Calculated properties

Crystal & Space group & System & Functional & Cell volume per atom [A^3/atom] & experiment \\
\hline
SrMnGa$_{3}$ & #119 & - & DFT-r2SCAN & 20.7 & - \\
wurtzite InP & P63mc & - & DFT-r2SCAN & 25.8 & InP (F-43m): volume 25.27 Å³/atom (diffraction) \\
Cu$_{2}$FeS$_{3}$ & #44 & - & DFT-r2SCAN & 17.8 & - \\
NaCN (sodium cyanide) & #62 & - & DFT-r2SCAN & 26.4 & - \\
K$_{2}$UGeS$_{4}$ & #10 & - & r2SCAN+rVV10 & 25.4 & - \\
VCoSi & #216 & - & DFT-r2SCAN & 13.0 & VCoSi (Pnma): volume 12.23 Å³/atom (293 K, diffraction) \\
AgInGeTe$_{3}$S & #1 & - & DFT-r2SCAN & 32.1 & - \\
InGa3S5 & P21 & - & r2SCAN+rVV10 & 23.0 & - \\
C$_{10}$H$_{10}$Cl$_{2}$CdN$_{6}$O$_{2}$ & #2 & +1.2% (001) biaxial strain & rVV10 & 10.9 & - \\
La3Pd4Sb4 & Immm & - & DFT-r2SCAN & 24.7 & - \\
Cu$_{8}$As & #139 & - & DFT-r2SCAN & 12.0 & - \\
Cs$_{2}$KPaS$_{4}$ & #10 & - & r2SCAN+rVV10 & 31.9 & - \\